At the r2SCAN with HSE06 band edges level, CoSi2 on F-terminated diamond(001) (remark: this method failed its lab check) shows an n-type SBH of 2.06 eV and a p-type SBH of 3.24 eV. According to DFT (r2SCAN), V4WS8 (space group P6_3/mmc) has a B/G ratio of 1.24, a longitudinal wave velocity of 5.95 km s⁻¹, a shear wave velocity of 3.71 km s⁻¹, a mean sound velocity v_m of 4.08 km s⁻¹, a Θ_D of 478 K and a minimal lattice thermal conductivity (k_min) of 1.1 W/m·K. According to r2SCAN+U+rVV10, Cu2CoSbO5 (space group C2/m) has a calculated E_gap of 0.57 eV. According to DFT (r2SCAN), MnAl5 (space group P-62m) has a max. atomic moment of 2.88 Bohr magnetons, a magnetization of 0.00 T, a modulus of the electron spin polarization P(E_F) of 0.00 % and an energy change from FM to the most stable non-FM ordering of -194 meV per magnetic atom. At the DFT (r2SCAN) level, Mg2NbN3 (space group Cmc21) shows a compression modulus of 125 GPa. At the DFT (r2SCAN) level, metanatrolite (Na2Al2Si3O10) (space group C2) (remark: signs depend on the cell's orientation) shows a piezoelectric stress coefficient e34 of 0.01 C/m² and a piezoelectric stress coefficient e36 of 0.10 C/m². At the DFT (r2SCAN) level, CsCaCuF6 (space group Imma) shows an electron density-of-states effective mass of 10 mₑ, an effective DOS N_c (T = 300 K) of 8.1e+20 cm^-3, an energy separation to the next conduction band of the same spin of 0.43 eV, an effective mass (holes) of 13 mₑ, a density-of-states mass m_d* for holes of 14 mₑ and a hole effective density of states (Nv) at 300 K of 1.3e+21 cm^-3. At the DFT (r2SCAN) level, Au2S (space group Cmcm) shows a ΔE_f of -0.03 eV/atom. At the r2SCAN+SOC level, the (010) face of TaW2Mo (space group Immm) (t_film = 8.9 Å) shows a specific surface energy of 3.27 J/m2. According to r2SCAN+rVV10 with HSE06 band edges, an iron diarsenide (101)/monoclinic gallium oxide (100) junction has a valence band offset ΔE_v (positive if lower in Ga2O3) of 3.20 eV and a conduction band offset ΔE_c (positive if lower in Ga2O3) of 0.351 eV. At the DFT (r2SCAN) level, ordered ZrSn0.5Ge0.5Te (space group P-4m2) shows a zz component of the Ge electric-field-gradient tensor in its principal axis system of -11.6 ×10²¹ V/m², a η_Q(Ge) of 0.00, a magnitude of the Ge quadrupole coupling constant of 54.8 MHz, a maximum germanium nuclear quadrupole resonance (NQR) frequency of 9.14 MHz, a zz component of the Te electric-field-gradient tensor in its principal axis system of -2.98 ×10²¹ V/m² and a η_Q(Te) of 0.01. According to DFT (r2SCAN), Mg2PSe (space group R3m) (300 K) has a cutoff frequency for 50% of the phonon heat transport in 100 nm grains of 95 cm-1 and a cutoff frequency for 90% of the phonon heat transport in 100 nm grains of 195 cm-1. According to B3LYP, AlB2-type ZrB2 (space group P6/mmm) has an elastic constant C33 of 435 GPa, an elastic constant C44 of 244 GPa and an elastic constant C66 of 252 GPa. Experiment gives it a C33 of 436 GPa (hexagonal), a C44 of 247.5 GPa (single crystal, 300 K) and a C66 of 255.4 GPa (single crystal, 300 K, rectangular parallelepiped resonance). According to DFT (r2SCAN), FePdPtZn (space group I-4m2) has a magnitude of m_s(Fe) with SOC of 3.41 Bohr magnetons, a magnitude of m_s(Pd) with SOC of 0.24 Bohr magnetons, a magnitude of m_s(Pt) with SOC of 0.29 Bohr magnetons and a net μ_spin (SOC) of 3.84 μB per formula unit. According to r2SCAN+rVV10, CsGd3CCl6 (space group C2/m) has a maximum local spin magnetic moment μ_spin within a sphere of 7.00 Bohr magnetons. At the r2SCAN+U level, CuNiCr2O8 (space group C2/m) shows a mean atomic volume of 11.8 A^3/atom. According to HISS, Hf4Mn2FeCo5 (space group C2/m) has a magnetic moment of 1.07 μB/atom. According to DFT (r2SCAN), Al2Ge2O7 (space group P2_1/c) has a shortest Ge–O bond length of 1.71 Å and a shortest Al–O bond length of 1.75 Å. According to r2SCAN+U, Cr3(PO4)2 (space group P2_1/c) (600 K) has a phonon thermal conductivity in the a direction inside one 100 nm grain of 2.4 W/m·K, a single-grain lattice thermal conductivity κ_l (b axis, 100 nm grain) of 2.4 W/m·K and a lattice thermal conductivity along the c axis within a single 100 nm grain of 2.8 W/m·K. At the r2SCAN+rVV10 level, the Nb3Au(100)/magnesium germanium phosphide (001) interface (remark: this method failed a lab check: work of separation) shows a work per unit area to separate the interface into two free surfaces of 3.18 J/m2. According to DFT (LDA), BaMg2Pd (space group Cmcm) (remark: doubtful: the k-mesh, or the interpolation on it, may be too coarse) has a N(E) within ~0.2 eV of E_F of 0.595 states/eV per atom. According to r2SCAN+rVV10, Y4GaPTe2 (space group P2/m) has an Y 4d partial density of states at the Fermi level per eV per Y atom of 0.31, a Ga 4s partial density of states at the Fermi level per eV per Ga atom of 0.002, a Ga 4p partial density of states at the Fermi level per eV per Ga atom of 0.39, a P 3p partial density of states at the Fermi level per eV per P atom of 0.034, a Te 5s partial density of states at the Fermi level per eV per Te atom of 0.001 and a Te 5p partial density of states at the Fermi level per eV per Te atom of 0.061. At the DFT (r2SCAN) level, beta-ErH2 ((110) in-plane biaxial strain of -1%) shows a N(E) within ~0.2 eV of E_F of 0.696 states/eV per atom, a Fermi velocity averaged over the Fermi surface of 1.961 10⁵ m/s, a DOS spin polarization near E_F of -69.44 %, a largest atomic spin magnetic moment of 2.800 Bohr magnetons, an E_strain of -201.0 meV/atom and an average in-plane stress (σ_xx + σ_yy)/2 (tensile > 0) of -1.202 GPa. In experiments on unstrained ErH2 (Fm-3m), the ordered moment is 2.75 μB (powder, for Er, 166Er Mössbauer hyperfine field). According to DFT (r2SCAN), Y6FeAl2 (space group P-62m) has an interband contribution to ε_2 at 3 eV of 9.7 and an interband contribution to ε_2 at 5 eV of 5.9.